DFT results

Task: estimate the HSE06 result for Mg4 Nb2 O9 in P6_3/m.
Answer: cell volume per atom 11 A^3/atom
In experiments on Mg4 Nb2 O9 (P-3c1), the volume is 10.79 Å³/atom (diffraction).

Q: What does r2SCAN give for poitevinite (CuSO4·H2O) (at 300 K)?
A: The lattice thermal conductivity without isotope scattering is 2.5 W/m·K, the κ_ph with boundary scattering for 100 nm grains is 2.1 W/m·K, the phonon thermal diffusivity is 1.0 mm²/s and the constant-volume heat capacity is 2.42 MJ/(m³ K).

Task: estimate the r2SCAN result for NiCo2S4 in Fd-3m.
Answer: plasma energy 2.75 eV, root-mean-square Fermi velocity 3.12 ×10⁵ m/s and ρλ 22.2 ×10⁻¹⁶ Ω m²

Q: What does rSCAN give for face-centered cubic tungsten?
A: The average DOS within approximately ±0.2 eV of the Fermi level is 1.286 states/eV per atom and the avg. Fermi velocity v_F is 4.652 10⁵ m/s.

Task: estimate the r2SCAN result for Ga1 Rh4 Sc3 in R-3m.
Answer: unscreened free-electron (Drude) plasma energy 2.23 eV, lowest of the three principal unscreened plasma energies 2.15 eV, lowest plasmon energy 12.59 eV, plasmonic quality factor −ε_1/ε_2 at 633 nm 0.20, total solar absorptance of an opaque surface 43 % and visible light transmission (VLT) through a 10 nm film 38 %

Q: What does r2SCAN and r2SCAN+rVV10 give for Al2 Ca5 Sb6 in Pbam?
A: The highest polar LO phonon frequency is 310 cm-1.

Q: What does HSE06 give for Cl4 Co1 Cu1 Rb1 in P2_1/m?
A: The magnitude of the largest Co magnetic moment within atomic spheres is 2.57 μB.

Task: estimate the r2SCAN result for Sr2RuPt3Ge4 in P-4m2.
Answer: elastic stiffness constant C11 182 GPa, elastic stiffness constant C12 84.1 GPa, elastic stiffness constant C13 89.3 GPa, elastic stiffness constant C33 158 GPa, elastic stiffness constant C44 56.9 GPa and elastic stiffness constant C66 54.9 GPa

Task: estimate the r2SCAN0 result for EuO in Fm-3m.
Answer: computed energy band gap 1.2 eV
In the lab, it shows an optical gap of 1.12 eV (rock salt, 4f-5d absorption edge).

Task: estimate the a fit to the RPA's screening (on r2SCAN's bands) result for AlBO3 (aluminum orthoborate) in Cc.
Answer: inverse screening radius 1.44 Å⁻¹

Q: What does r2SCAN+rVV10 with HSE06 band edges give for I4/mmm Gd2BiO2(001) on F-43m ZnS(100) (remark: this method failed a lab check: a barrier's change between two metals on one substrate; 4f levels left out)?
A: The electron barrier height is 1.17 eV and the hole barrier height is 2.23 eV.

Task: estimate the r2SCAN+rVV10 with HSE06 band edges result for P-6m2 InSe (0001)/R-3m Bi2Se3 (0001).
Answer: valence band step from Bi2Se3 to InSe 0.144 eV and conduction band step from Bi2Se3 to InSe 1.02 eV